Computed values

| compound | space group | method | result | experiment |
|---|---|---|---|---|
| La3Mg7Ir4 | C2/m | r2SCAN | number of electrons in occupied 5d states per La atom 2.5; occupied La 5d band center relative to the Fermi level -2.51 eV; number of electrons in occupied 4f states per La atom 0.2; occupied La 4f band center relative to the Fermi level -1.75 eV; number of electrons in occupied 5d states per Ir atom 8.5; occupied Ir 5d band center relative to the Fermi level -2.32 eV | - |
| manganese selenophosphate | R-3, no. 148 | r2SCAN0 | spin moment per Mn atom 4.57 μB | ordered moment 3.6 μB (for Mn, 1.5 K, neutron powder diffraction) |